Computed values

Crystal; Space group; Case; Functional; Remark; ΔEf [eV/atom]; experiment
Cr3B4; Immm; -; B3LYP; -; -0.17; formation enthalpy = -281.2 kJ/mol, or -0.4163 eV/atom (orthorhombic, 298 K)
ZrTiGe; P4/nmm; -; WC; doubtful: it includes the strain energy of another functional's geometry; -0.81; -
BaBiAlSe4; P21/m; -; r2SCAN+rVV10; -; -1.20; -
Au2Ni3AgIn2; C222; -; WC; doubtful: it includes the strain energy of another functional's geometry; -0.04; -
CoAlGe; Pnma; -; PET-OMat-S (machine-learned potential); -; -0.32; -
W2CoIr; Pmma; 2/2 superlattice; DFT (LDA); doubtful: it includes the strain energy of another functional's geometry; -0.13; -
K3Tl2Br5; I4/mmm; -; rSCAN; doubtful: it includes the strain energy of another functional's geometry; -1.65; -
Mg3HgS2Se2; R3m; -; SevenNet-0 (machine-learned potential); -; -1.00; -
TiVB4; P6/mmm; -; AM05; doubtful: it includes the strain energy of another functional's geometry; -0.99; -
TiNbZn; Fmm2; -; DFT-r2SCAN; -; -0.11; -
Mg2CdN2; I4/mmm; -; vdW-DF3-opt1; doubtful: it includes the strain energy of another functional's geometry; -0.48; -
Ba4Cu3Ag3; P21/m; 2/2 superlattice; PET-OMat-S (machine-learned potential); -; -0.10; -
SnGe4Se2Te3; Cm; -; DFT-r2SCAN; -; -0.12; -
Fe2Co3Al; Cmmm; -; DFT-r2SCAN; -; -0.32; -
Ag3Rh3Cu6Al4; Cm; -; DFT-PBEsol; -; -0.27; -
NaTaO3; R3c; -; r2SCAN+rVV10; -; -2.93; NaTaO3 (orthorhombic perovskite, Pnma): formation enthalpy = -1378 kJ/mol (powder, 298 K, oxide melt solution calorimetry with thermochemical cycle)
MgRhIn4; I4/mcm; -; DFT-r2SCAN; -; -0.30; -
Au2AgGe; Fm-3m; -; DFT-r2SCAN; -; 0.08; -
Ce(IO3)2F2; Pna21; -; DFT-r2SCAN; -; -1.59; -
Cu5SnAs; P4/mmm; -; DFT-r2SCAN; -; 0.06; -
NbV5Rh2; P-4m2; -; DFT-r2SCAN; -; -0.32; -
La2BeSiN; P21/m; -; DFT-r2SCAN; -; -1.03; -
SrCu2SiTe4; I222; -; PET-OMat-S (machine-learned potential); -; -0.43; -
YAlS3; Pnma; -; DFT-r2SCAN; -; -1.79; -